crystal, symmetry, system, functional, theoretical VBM–CBM gap [eV], expt.
FePS3, C2/m, structure from r2SCAN with the rVV10 vdW correction, LC-ωPBE, 7.71, -
K2Hf(AsO4)2, P-3, -, DFT-HSE06, 6.12, -
chalcopyrite BeSiN2, I-42d, -, r2SCAN50, 7.88, -
GaAl6NAs6, Cm, -, DFT-HSE06, 1.04, -
Cu2Sn2Te3, P21/c, under 2 GPa pressure, DFT-HSE06, 0.00, -
RbGaMo2O8, P-3m1, -, DFT-HSE06, 5.55, -
HfSiO4, I41/amd, -, PBE0, 8.02, HfSiO4 (amorphous): band gap 6.0 eV
C17H12O4, P-1, -, r2SCAN+rVV10, 2.78, -
AlGaN2, P-3m1, -, DFT-HSE06, 3.09, -
Na2AsBr5, C2, -, DFT-HSE06, 2.46, -
Zn5SeTe4, Cm, -, DFT (LDA), 0.88, -
YPd4In6, I-42m, -, DFT-r2SCAN, 0.00, -
Sc2SbAsO6, R3m, -, DFT-HSE06, 5.16, -
vacancy-ordered double perovskite Cs2ZrBr6, Fm-3m, -, DFT-PBEsol, 2.72, "Cs2ZrBr6 (Fm-3m): optical gap 3.76 eV (nanostructure, UV-visible absorption onset)"
PbCl4, I-42m, at 3 GPa, sX-LDA, 2.23, -
Zr3Ni4Ge2, P-62m, -, DFT-r2SCAN, 0.00, -